What is the ionization energy of astatine? It is 9.32 eV.

The element cesium has an ionization energy of 3.89 eV.

Argon has an ionization energy of 15.76 eV.

The element Cf has an ionization energy of 6.28 eV.